Calculated properties

| formula | space group | system | theory | remark | result | observed |
|---|---|---|---|---|---|---|
| orthorhombic CaCuScTe3 | #63 | - | r2SCAN+rVV10 | - | electron mass (along a) 0.34 m_e; electron mass (along b) 1.4 m_e; electron mass (along c) 1.5 m_e | - |
| Cd3PI2Br | Pm | - | r2SCAN+rVV10 shifted to the HSE06 gap | - | refractive index at long wavelengths 2.24; electronic permittivity 5.01; refractive index at 589 nm 2.42; birefringence at long wavelengths 0.015; birefringence at 589 nm 0.055; onset of direct absorption at 1 per μm 2.29 eV | - |
| LaOCl(001)/VFeSb(100) junction | - | - | r2SCAN+rVV10 | - | work of separation 1.07 J/m²; shortest distance across 2.40 Å; interface dipole -0.21 eV | - |
| MgAg2SiTe4 | I-42m | -1.5% uniaxial strain along [110] | hybrid DFT (HSE06) | - | theoretical smallest direct gap 1.395 eV; hole mass (harmonic mean over directions) 0.312 m_e; energy relative to the unstrained cell 0.992 meV/atom; uniaxial stress, positive in tension -0.652 GPa | - |
| orthorhombic VO2F | #74 | - | hybrid DFT (HSE06) | - | theoretical band gap 1.42 eV | - |
| triclinic C14H14N4O4 | #2 | external pressure of 2 GPa | r2SCAN+D3(BJ) | - | lattice constant a 4.541 Å; lattice constant b 8.252 Å; lattice constant c 8.523 Å; density 1.691 g/cm³; mean distance to the nearest neighbour 1.135 Å; shortest distance from O to its first shell of neighbours 1.052 Å | - |
| Ba2LaTaO6 | C2/m | Mg on La's site, in the growth that favours it most | r2SCAN with HSE06 band edges | - | formation energy with Fermi level in mid gap 0.37 eV | - |
| β-Mg2V2O7 | - | (001) biaxial strain, ε = +3% | hybrid DFT (HSE06) | - | volume 12.5 Å³ per atom | unstrained Mg2V2O7 (P-1): volume 12.13 Å³/atom (diffraction) |
| ZnSnAs2 | P-4m2 | holes | r2SCAN with spin–orbit coupling | The undoped crystal's own electrons and holes change the coefficient by 10 μV/K or more up to 10¹⁸ per cm³ at 300 K, up to 10¹⁹ at 600 K and up to 10²⁰ at 900 K, and the second set's often at heavier doping and lower temperature too. Those values, of which some even have their sign reversed, hang on the gap, and on giving electrons and holes the same relaxation time. r2SCAN usually makes a gap too narrow. HSE06 gives these bands a gap of 0.42 eV | Seebeck coefficient at 600 K (doping 1e+18 per cm³) -87 μV/K; Seebeck coefficient at 600 K (doping 1e+19 per cm³) 235 μV/K; Seebeck coefficient at 600 K (doping 1e+20 per cm³) 178 μV/K; Seebeck coefficient at 600 K (doping 1e+21 per cm³) 73 μV/K | - |
| tetragonal PrMgSi2 | #141 | - | DFT (r2SCAN) | - | interband ε2 (0.5 eV) 55; interband ε2 (0.75 eV) 32; interband ε2 (1 eV) 29; interband ε2 (1.25 eV) 26; interband ε2 (1.5 eV) 23; interband ε2 (2 eV) 22 | - |
| orthorhombic AuAs | #74 | - | DFT-PBEsol | without LO-TO splitting | top optical phonon 250 cm⁻¹ | - |
| orthorhombic BaGa | #62 | - | DFT (r2SCAN) | - | nearest neighbours (Ga–Ga) 2.55 Å; nearest neighbours (Ba–Ga) 3.38 Å | - |